According to r2SCAN+rVV10, amorphous Ta₂O₅-Nb₂O₅-ZrO₂-HfO₂ (24 mol% ZrO₂, 16.8 mol% Nb₂O₅ and 16 mol% HfO₂, balance Ta₂O₅) (remark: a learned potential made the glass) has a material density of 6.83 g/cc. At the rev-vdW-DF2 level, BiBr₃ [P2₁/c, No. 14] (-1% strain applied along the [010] axis) shows a volume per atom of 35 Å³/atom. Measurements on unstrained BiBr3 (C2/m) find a volume of 36.37 Å³/atom (diffraction). According to DFT (PBEsol), GaAl₅N₅P [P3m1, No. 156] (remark: doubtful) has an ab-plane electron-phonon resistivity at 300 K of 235.5 μΩ cm, a phonon contribution to the c-axis resistivity at 300 K of 1627 μΩ cm, an e-ph coupling constant of 1.058 and an electron mean free path λ (300 K) of 2.682 nm. According to r2SCAN meta-GGA, Mg₅Pd₂Ag [Pbam, No. 55] has a Pd-4d N(E_F) per eV per Pd atom of 0.13 and an Ag-4d N(E_F) per eV per Ag atom of 0.031. At the r2SCAN with HSE06 band edges level, v_N in LiBeN [P2₁/c, No. 14] shows an E_ZPL (electron capture, initial charge +2) of 2.97 eV, a relaxation energy for electron capture in charge state +2 of 0.81 eV, a mean energy of the phonons coupled to electron capture by a center of charge +2 of 88 meV, a lower bound on the Huang–Rhys factor S for electron capture in charge state +2 of 9.2, a classical electron capture barrier ΔE_b (initial charge +2) of 1.44 eV and a peak emission energy E_em for electron capture at charge +2 (if radiative) of 2.16 eV. At the OFR2 level, Ni₂AuAl [P4/mmm, No. 123] (keeping the Ni₂AuGa lattice) shows a mean Fermi velocity ⟨v_F⟩ of 2.589 10⁵ m/s and a largest atomic spin magnetic moment of 0.000 μ_B. At the r2SCAN meta-GGA level, La₂Pd₂Si [Immm, No. 71] shows a σ_abs/V for a small spherical nanoparticle in water at λ = 400–700 nm of 16 μm²/μm³ and a σ_abs/V for a small spherical nanoparticle in water at λ = 700–1350 nm of 5.1 μm²/μm³. At the r2SCAN meta-GGA level, Sr₃Ni₂Cu₄P₆ [Immm, No. 71] shows a r2SCAN λ⟨ω²⟩ with spin-orbit correction where applied of 186 meV² and a logarithmic average phonon frequency ω_log in r2SCAN, including any spin-orbit correction of 17.5 meV.